NaCl-type BaS: theory against experiment

Heat capacity at 300 K: calculated: PBE 49.16 J/(K mol BaS); PBEsol 48.86 J/(K mol BaS); LDA 48.64 J/(K mol BaS); PET-OMAD-S (machine-learned potential) 48.92 J/(K mol BaS) | measured: 49.4 J/(mol K) (heat capacity, 298.15 K); 49.37 J/(mol K) (heat capacity, 298 K); 49.38 J/(mol K) (heat capacity, 295 K, low-temperature calorimetry)
Band gap: calculated: PBEsol with ACBN0's U's, on the r2SCAN+rVV10 structure 3.48 eV; GW (G₀W₀@PBEsol) 3.40 eV; GW (G₀W₀@HSE06) 3.89 eV; PBEsol 2.03 eV; r2SCAN+rVV10 2.50 eV; LC-ωPBE, on the r2SCAN+rVV10 structure 7.93 eV; DD-RSH-CAM with spin-orbit coupling, on the r2SCAN+rVV10 structure 3.84 eV; QSGW with the vertex, on the r2SCAN+rVV10 structure 4.05 eV; PBE0 3.86 eV; MS2 2.47 eV; QSGW 4.13 eV; LAK 2.75 eV; LDA 1.91 eV; HSE06 3.12 eV | measured: 3.8 eV (rock salt, indirect)
Electronic dielectric constant: calculated: HSE06+D3 4.37; r2SCAN and r2SCAN+rVV10 4.41; r2SCAN+rVV10 shifted to the HSE06 gap 4.4; r2SCAN 4.41; HSE06 4.28; r2SCAN, on the r2SCAN+D4 structure 4.4; r2SCAN+rVV10 4.41; PBE+D3 4.805; r2SCANh 4.23; BLYP 4.52; LDA 5.152; PBE 4.807; PBE0 4.24; PBEsol 5.003 | measured: 4.64 (rock-salt); 4.5 (rock-salt)